Computed values

At the LDA level, cubic BP (uniaxial strain ε = +2% along [111]) shows a total energy per atom referenced to zero strain of 5.745 meV/atom and a uniaxial tensile stress (negative in compression) of 8.102 GPa.
At the PBE level, ScFe2Sn2 in Pbcm shows a calculated density of 7.36 g/cm^3, an energy above the lowest-energy combination of other phases of 144 meV/atom and a cohesive energy (E_coh) of 4.20 eV per atom.
According to PBEsol, InGaAlN3 in P3m1 (-1.6% biaxial strain in the (0001) plane) has a B0 of 186 GPa.
At the HSE06 level, MgPdBr6 in C2 shows a computed minimum direct band gap of 2.00 eV.
According to VASP (PBEsol with hybrid band edges), AlAs with 45% GaAs, doped with 10^19.55 cm⁻³ Be, grown at 700 °C with anion share 0.7 has a log10 p (cm^-3) of 19.13, a log10 of the compensating charge concentration in cm⁻³ of 18.9, a log₁₀ of the solubility C_sol in cm⁻³ of 19.62 and a supersaturation of the dopant of -0.00966 eV.
According to r2SCAN, Y2TiSiO7 in P21 has an atomic volume of 14 A^3/atom.
At the G0W0 from r²SCAN (with r²SCAN's spin-orbit coupling added) level, Sr2NF in R-3m shows a computed G0W0+SOC direct band gap of 2.97 eV and a computed energy difference between the lowest direct and fundamental quasiparticle gaps (G₀W₀ including spin–orbit coupling) of 0.08 eV.
At the r2SCAN level, CsBiRe2O9 in P-1 shows a static dielectric constant of 8.
At the PBE disordered spins, mean field level, Heusler Co2FeSi (transition: Curie) shows a TC^MFA (disordered spins) of 922 K.
According to r2SCAN, AuGa2 in Fm-3m (under an applied pressure of 5 GPa) has a frequency of the lowest Γ-point optical mode (negative values denote imaginary frequencies) of 154.0 1/cm, an electron-phonon coupling parameter of 0.513 and a mean free path of electrons at room temperature of 12.55 nm. In the lab, AuGa2 (fluorite, Fm-3m) at ambient pressure shows an electron–phonon coupling constant of 0.442 (single crystal, by McMillan's formula, from measured Tc, assuming mu* = 0.1).
According to r2SCAN, UBi2 in P4/nmm has a magnetization M of 0.0 Bohr magnetons per atom.
According to PBE, NbRh3(10-10) surface in P63/mmc has a γ_surf of 2.3 J m⁻².
At the r2SCAN level, LiVO3 in R-3c shows a magnetization M of 0.0 Bohr magnetons per atom.
According to PBEsol, RbN3 in P4/mmm has a static dielectric constant of 6.
At the PBEsol level, MgZnO2 in P63mc (remark: without LO-TO splitting) shows a highest Γ-point phonon frequency of 632 1/cm.
According to r2SCAN, AcTaSiO6 in P312 has a magnetization M of 0.0 Bohr magnetons per atom.
According to WC, KLi2Sb in Fm-3m has an electron effective mass m* of 0.47 mₑ.
At the PBEsol level, AlB3P2As2 in R3m (remark: doubtful: it includes the strain energy of another functional's geometry) shows a formation enthalpy of -0.1 eV per atom.
According to PBE, Ca4LaAs3 in I4/mcm has a magnetization M of 0.0 Bohr magnetons per atom.
According to PBE, TiTa3Ir4 in P4/mmm has a magnetization M of 0.0 Bohr magnetons per atom.
At the r²SCAN+rVV10 level, TbOI in P4/nmm shows an atomic volume of 24 A^3/atom.
At the r²SCAN+rVV10 level, PdPt2I6 in Pnnm shows a calculated density of 6.79 g/cm^3, an energy above the lowest-energy combination of other phases of 46 meV/atom and a cohesive energy (E_coh) of 2.98 eV per atom.
At the r2SCAN level, CeNiBN in P4/nmm shows an atomic volume of 12 A^3/atom.
According to r2SCAN, BaAuSi in P213 has an atomic volume of 26 A^3/atom.
According to r2SCAN, VMoH4 in P4/mmm has a maximum atomic magnetic moment μ_max of 1.32 μ_B, a Js of 0.00 T, an absolute value of the spin polarization at EF of 0.0 % and an energy of the lowest non-ferromagnetic order relative to the ferromagnetic state of -103 meV per magnetic atom.
According to PBE, BaB8C in P4/mmm has a calculated density of 3.60 g/cm^3, an energy above the lowest-energy combination of other phases of 82 meV/atom and a cohesive energy (E_coh) of 6.22 eV per atom.
At the PBEsol level, La2TeI2 in R-3m shows a logarithmic average phonon frequency ω_log of 7.3 meV, a λL (clean limit) of 85 nm, a ξ_clean of 3194 nm and a twice the first moment of the Eliashberg function α²F(ω) of 39 meV².
At the r2SCAN level, Er3Pd7P4 in C2/m shows a formation enthalpy of -1.1 eV per atom.
At the PBE level, L12 MgAg3 ((001) in-plane biaxial strain of -0.8%) (remark: doubtful) shows a total energy per atom referenced to zero strain of 0.520 meV/atom.
According to HSE06+D3, PbSiF6 in R-3m has a formation enthalpy of -3.0 eV per atom.
At the r2SCAN level, LiRuO2 in Pnnm shows an atomic volume of 9 A^3/atom.
According to r2SCAN, fluorite-type PtSn2 in Fm-3m has an atomic volume of 23 A^3/atom. Measurements on PtSn2 (Fm-3m) find a volume of 22.19 Å³/atom (diffraction).